Simulation summary

anatase (TiO2), under +1.12% shear between [001] and [100] / r²SCAN / reciprocal of the direction-averaged inverse hole effective mass: 1.472 m_0 / strain energy: 0.233 meV atom⁻¹ / shearing stress: 0.583 GPa; vs experiment: unstrained TiO2 (anatase, I41/amd): hole mass = 0.8 m_e
CaEu2Cu2O6 [C2/c, no. 15] / r²SCAN+U / magnitude of CQ(Cu): 49.8 MHz / highest pure quadrupole resonance frequency of copper: 25.2 MHz
CaPb2I6 [C2/m, no. 12] / rVV10 / incompressibility: 17 GPa
NaCa2RhO4 [Cmmm, no. 65] / HSE / computed bandgap energy: 2.73 eV
BaMg2O3 [Immm], (100) surface, 7.1 Å film / HSE / average nearest-neighbor distance ⟨dNN⟩: 2.079 Å / slab thickness d between the centres of the outermost atoms: 5.431 Å / minimum nearest-neighbour distance: 1.942 Å
Ba2ZnSb2 (110)/Si (111) heterojunction / r²SCAN+rVV10 with HSE06 band edges / Ev(Ba2ZnSb2) - Ev(Si): 0.349 eV / Ec(Ba2ZnSb2) - Ec(Si): -0.152 eV
Sr2Mg2HfScAu4 [C222, no. 21] / HISS+SOC / atomic volume: 24.4 A^3/atom
C4N5S3 [P-1, no. 2] / r²SCAN / N(E) within ~0.4 eV of EF: 0.183 states/eV per atom
V2Br5Cl [P1] / r²SCAN+U+rVV10 shifted to the HSE06 gap / computed excess of the optical onset over the energy gap: 0.15 eV / photon energy at which the direct absorption coefficient reaches 10 μm⁻¹: 2.86 eV / α_direct at λ = 589 nm: 0.00 per μm / ideal solar conversion efficiency of a 0.5 micron thick PV cell without phonon-assisted absorption: 8.4 %
Co4GaAl3 [Pmmm] / r²SCAN / a-axis length: 2.831 Å / cell length b: 3.997 Å / lattice constant c: 7.996 Å / D_calc: 7.090 g/cc / average nearest-neighbor distance ⟨dNN⟩: 2.444 Å / average distance from Al to its 8 nearest neighbors: 2.449 Å
AgCuTh2N2Te2 [P-4m2, no. 115] / r²SCAN / incompressibility: 78 GPa
GaN, Zn-Li pair (Zn_Ga–Li_Ga) / r²SCAN / E_bind (Li_Ga^{0} + Zn_Ga^{-} ⇌ (Li_Ga–Zn_Ga)^{-}, energy cost of separating the pair): 0.20 eV / E_bind (Li_Ga^{-} + Zn_Ga^{-} ⇌ (Li_Ga–Zn_Ga)^{2-}, energy cost of separating the pair): -0.14 eV / E_bind (Li_Ga^{2-} + Zn_Ga^{-} ⇌ (Li_Ga–Zn_Ga)^{3-}, energy cost of separating the pair): -0.97 eV
Ruddlesden-Popper Sr3Fe2O6 [I4/mmm, no. 139] / r²SCAN+U (on a learned potential's structures, which DFT didn't relax again where its forces were small, with any size correction from that potential's own relaxations) (remark: here with no correction for the supercell's size) / Em(V_O) along the lowest-barrier path: 0.60 eV
Zr4Zn2S [C2/m, no. 12], (010) surface, 9.4 Å slab / GGA-PBEsol / N(E) within ~0.2 eV of EF: 1.064 states/eV per atom
C38-type MnAlGe, under 15 GPa pressure / r²SCAN / lowest zone-centre optic mode frequency (negative when imaginary): 137.4 cm^-1
La2Si2O7 (011)/GaP (110) heterojunction / r²SCAN+rVV10 with HSE06 band edges / Ev(La2Si2O7) - Ev(GaP): -2.43 eV / Ec(La2Si2O7) - Ec(GaP): 2.31 eV
Li2PbSnBr6 [R3, no. 146] / r²SCAN / band gap Eg neglecting spin-orbit coupling (r2SCAN): 3.43 eV
wollastonite (CaSiO3) [P-1], Si vacancy, site 2i at 0.23 0.55 0.32, in the growth that favours it most / r²SCAN with HSE06 band edges (remark: further charges may be stable) / ΔEf(q = -4) with the Fermi energy at the VBM: 21.39 eV
a-SiN0.235 (2.289 g/cm3) / r²SCAN+rVV10 (remark: a learned potential made the glass) / calculated pressure: -4.0 GPa
La2YbH8 [Immm, no. 71] / r²SCAN / total magnetic moment per atom: 0.01 μB per atom
α-AlF3, (01-12) surface / r²SCAN / E_surf: 1.06 J/m2
LuPd2Sn [Fm-3m] / r²SCAN / a-axis length: 6.665 Å / D_calc: 11.36 g/cc / average nearest-neighbor distance ⟨dNN⟩: 2.886 Å / shortest Sn–X distance (X in the first shell): 2.886 Å / largest Sn–ligand distance in the first coordination shell: 2.886 Å; vs experiment: a = 6.64 Å (polycrystal, powder X-ray diffraction)
Zr6NiP2 [P-62m, no. 189] / r²SCAN / perceptual lightness L*: 79 / CIE a*: -2 / b* value: 4 / CIELAB chroma C*: 4
Y2ScZn6 [P6/mmm] / r²SCAN / spectral width of the indefinite-permittivity range: 0.00 eV / absorptive part ε2 of the interband dielectric function averaged from 800 to 2500 nm: 26